DFT results

| Crystal | Symmetry | System | Method | Result | expt. |
|---|---|---|---|---|---|
| tetragonal TaRuRhAl | No. 99 | - | DFT-PBEsol | elastic Debye temperature θ_D 387.8 K | - |
| hexagonal CsCdSb | No. 194 | - | DFT-HSE06 | calculated energy gap 0.66 eV | - |
| cubic YPtSb | No. 216 | (110) surface plane, 6.9 Å film | DFT-PBEsol | surface energy σ 1.31 J/m^2 | - |
| spinel MgCo₂O₄ | - | - | r2SCAN+U | ρ 5.18 g/cm^3 | - |
| trigonal LiPdCrF₆ | No. 163 | - | DFT-PBE | largest site-resolved magnetic moment 2.18 μB; magnetic polarization J 0.11 T; energy gain of the FM state over the most stable alternative spin configuration -130 meV per magnetic atom | - |
| SnS doped to 10^18.52 atoms/cm³ with sodium and to 10^18.4 atoms/cm³ with lead (grown at 300 °C, anion share 1) | - | - | HSE (33% exact exchange) | acceptor level measured from the valence-band edge 0.00140 eV | - |
| tetragonal Li₂Hg₂In | No. 107 | - | DFT-PBE | net spin moment 0.00 Bohr magnetons per atom | - |
| thortveitite (Sc2Si2O7) | C2/m | - | DFT-r2SCAN | formation energy -3.44 eV atom⁻¹ | - |
| Nb4N3 | P-3m1 | - | a learned potential, on a structure that the potential relaxed and DFT didn't | volume after relaxation with a machine-learning interatomic potential instead of DFT 11.72 Å³/atom; energy of formation ΔE_f from a machine-learned interatomic potential at the geometry optimized with that potential rather than DFT -1.050 eV atom⁻¹; ML-potential decomposition energy (negative if stable, structure relaxed by the potential and not by DFT) 117 meV atom⁻¹ | - |
| orthorhombic Rb₂LiCuCl₄ | No. 70 | - | DFT-PBE | ρ 2.81 g/cm^3; signed distance to the hull of all other phases (positive above) 25 meV atom⁻¹; cohesive energy 3.11 eV atom⁻¹ | - |
| YAB (YAl3(BO3)4) | R32 | - | DFT-HSE06 | calculated minimum direct band gap 7.42 eV | optical gap 7.29 eV (vacuum-ultraviolet transmission cutoff) |
| orthorhombic EuNiIr | No. 74 | - | the free ion's multiplets | effective magnetic moment of the free f ion at room temperature 3.1 μB | - |
| cubic SrBi₃ | No. 221 | - | r2SCAN+rVV10 | ρ 9.39 g/cm^3; cohesive energy 2.91 eV atom⁻¹; electronic density of states at the Fermi level N(E_F) 0.418 per eV per atom | - |
| Li4MgGa | P6/mmm | - | DFT-r2SCAN | minimum principal-axis plasma energy ħω_p,min 4.88 eV; solar absorptance α_s (flat surface) 30 %; negative of the ratio of the real to the imaginary part of the permittivity at 633 nm 1.16; spectral reflectance at 633 nm 72 %; T_vis (daylight, 10 nm thick film) 40 %; reflectance difference between polarizations at 633 nm 4 points | - |
| rhombohedral NaLi₄ | No. 166 | - | PBEsol with the coupling to phonons | electronic specific heat coefficient γ 7.78 mJ/(mol K²) | - |
| monoclinic AgI | No. 7 | - | r2SCAN+D4 | net spin moment 0.00 Bohr magnetons per atom | - |